First-principles data

formula, space group, system, measured, functional, remark, net moment [μB/atom]
Sc₂RuCd, P4/mmm, -, -, r2SCAN, -, 0.00
MgTiZn2, P4/mmm, -, -, r2SCAN, -, 0.00
AgInCr₄Se₈, F4̄3m, -, -, r2SCAN, -, 0.86
YTiAu₂Ge₂, P3m1, -, -, AM05, -, 0.00
ErAlSi₂, P3̄m1, -, -, PBEsol, -, 0.61
Y₃Ge₄, Cmcm, -, -, r2SCAN+rVV10, -, 0.00
MnRhSn, P6₃/mmc, -, -, r2SCAN, the magnetic order is undecided, 1.37
β-O, R3̄m, external pressure of 0.5 GPa, -, rev-vdW-DF2, -, 1.00
Pd₉NiAg₂, P4/mmm, "biaxial ε_∥ = -3%, (001) plane", -, r2SCAN, "doubtful: the k-mesh, or the interpolation on it, may be too coarse", 0.23
cubic perovskite BaFeO₃, -, -, "saturation moment per atom = 0.7 μB (cubic perovskite, powder, in a saturating field, magnetisation)", r2SCAN, -, 0.80
RbAgZrS3, Cmcm, -, -, r2SCAN+rVV10, -, 0.00
GdRu2B2, Fddd, -, -, optPBE-vdW, -, 1.40